Simulation summary

r2SCAN run on Nb₄AuAlC₂ (#187) finished: atomic volume = 14.8 Å³/atom
r2SCAN run on Co2Zn11 (I-43m) finished: atomic volume = 13.3 Å³/atom; vs experiment: volume = 13.86 Å³/atom (296 K, diffraction)
r2SCAN run on Sc₃Ni₈Au (#160) finished: atomic volume = 13.2 Å³/atom
SCAN run on Mo₂N (#141) finished: atomic volume = 11.9 Å³/atom; vs experiment: volume = 11.76 Å³/atom (diffraction)
r2SCAN run on KYHf₂Te₂O₁₂ (#147) finished: atomic volume = 14.7 Å³/atom
r2SCAN run on Mg₁₆TiAl₁₂ (#217) finished: atomic volume = 19.4 Å³/atom
r²SCAN+U run on Co3OF5 (Pmn21) finished: atomic volume = 11.2 Å³/atom
vdW-DF2 run on Cu2ZnSnSeTe3 (Cm) finished: atomic volume = 31.1 Å³/atom
BEEF-vdW run on Ti₂GaS (#160) finished: atomic volume = 16.4 Å³/atom
r²SCAN+rVV10 run on ZnPdGa2Te5 (P3m1) finished: atomic volume = 28.0 Å³/atom
r2SCAN run on TaFe₀.₂₅Ru₀.₇₅P (#62), randomly substituted solid solution finished: atomic volume = 13.6 Å³/atom
r2SCAN run on ScHfAs2 (R-3m) finished: atomic volume = 20.0 Å³/atom
r2SCAN run on Hf4Os3Zn (R-3m) finished: atomic volume = 17.3 Å³/atom
r²SCAN+U+rVV10 run on Rb₂Cu₃O₄ (#12) finished: atomic volume = 16.7 Å³/atom
r2SCAN run on HfZrRu2Bi2 (P-4m2) finished: atomic volume = 22.0 Å³/atom
r2SCAN run on CsIrO₄ (#88) finished: atomic volume = 21.5 Å³/atom